First-principles data

Within r2SCAN meta-GGA, Mg$_5$RhAg$_4$ [#123] is found to have a volume per atom of 17.3 Å³/atom.
CrZr2V2O12 [Pbcn] was studied in r2SCAN meta-GGA, where its volume per atom equals 17.2 Å³/atom.
MgScGaHfO6 [R3] (no spin) was studied in r2SCAN meta-GGA, where its volume per atom equals 11.0 Å³/atom.
ordered Cs$_{0.25}$Na$_{0.75}$SrCl$_3$ [#204] was studied in r2SCAN+rVV10, where its volume per atom equals 30.2 Å³/atom.
Within r2SCAN meta-GGA, manganese(II) selenide (MnSe) [#194] (remark: not the ground state; doubtful: it relaxed to a cell whose proportions differ from the given one's by over 8%) is found to have a volume per atom of 20.8 Å³/atom. When MnSe (P63mc) is measured, the volume is 24.70 Å³/atom (diffraction).
β-GaSe [P63/mmc] (at 2 GPa) was studied in rev-vdW-DF2, where its volume per atom equals 23.6 Å³/atom. In experiments on GaSe (P63/mmc) at ambient pressure, the volume is 24.13 Å³/atom (diffraction).
Ca5Ir [Pnma] was studied in r2SCAN meta-GGA, where its volume per atom equals 34.0 Å³/atom.
Ag2CdSiSeS3 [Pc] was studied in r2SCAN+rVV10, where its volume per atom equals 22.7 Å³/atom.
Within r2SCAN meta-GGA, SrZnF$_4$ [#36] is found to have a volume per atom of 13.7 Å³/atom. Measurements on SrZnF4 (I41/a) find a volume of 14.42 Å³/atom (diffraction).
TiCoCuZn [#216] was studied in r2SCAN meta-GGA, where its volume per atom equals 12.9 Å³/atom.
Within r2SCAN+rVV10, Rb$_3$Y$_2$CrSe$_6$ [#12] is found to have a volume per atom of 28.3 Å³/atom.
Within GGA-PBEsol, ordered Zr$_{0.5}$Ti$_{0.5}$Fe [#123] is found to have a volume per atom of 13.8 Å³/atom.
Within r2SCAN meta-GGA, NaTaN$_2$ [#166] (pressurized to 7.5 GPa) is found to have a volume per atom of 11.3 Å³/atom.
C6H3I2NSe3 [P-1] (+1.5% uniaxial strain along [010]) was studied in HSE06+D3, where its volume per atom equals 19.6 Å³/atom.
Within r2SCAN+U, KCeMnWO$_6$ [#160] is found to have a volume per atom of 13.2 Å³/atom.
Pt$_4$NiAl$_5$ [#65] was studied in PET-OMat-S (machine-learned potential), where its volume per atom equals 14.3 Å³/atom.